First-principles data

| crystal | space group | case | functional | remark | total (electronic + ionic) dielectric constant | observed |
|---|---|---|---|---|---|---|
| LaSrAsS | R3m, rhombohedral | - | r2SCAN+D3(BJ)-ATM | doubtful | 19.3 | - |
| CdP2O6 | P-31m | - | r2SCAN | - | 9.5 | - |
| Mg2BiSbO6 | R3, rhombohedral | - | r2SCAN | - | 17.0 | - |
| Sr2Ga2O5 | Pbca | - | HSE06 | - | 11.1 | - |
| farringtonite Mg3P2O8 | - | - | r2SCAN | - | 5.2 | static permittivity = 5.9 (polycrystal, 96.51% dense, dielectric measurement at 1 MHz) |
| IrSr4O6 | R-3c, rhombohedral | - | PBEsol+U | - | 16.9 | - |
| MnMg2N2 | C2/m, monoclinic | - | r2SCAN and HSE06 | - | 20.7 | - |
| InLaTe2 | R3m, rhombohedral | - | PBEsol | doubtful | 27.4 | - |
| Ba2FeB2O6 | P-1, triclinic | - | r2SCAN+U and HSE06 | - | 11.7 | - |
| LaScIn2O6 | R-3 | +0.8% uniaxial strain along [11-20] | PBEsol | - | 16.5 | - |
| GeSiON2 | Cm, monoclinic | - | r2SCAN | - | 6.5 | - |
| Rb2ThF6 | P-62m | - | r2SCAN | - | 7.8 | - |
| La3Ca2Sb3O14 | R-3m, rhombohedral | - | r2SCAN | - | 16.5 | - |
| ordered K2PdTe1.5Se0.5 | Cm, monoclinic | - | r2SCAN | doubtful | 10.7 | - |
| Cu2ZrF8 | I222 | - | r2SCAN and HSE06 | - | 7.2 | - |
| PtNiF6 | R-3, rhombohedral | - | PBEsol+U | - | 5.0 | - |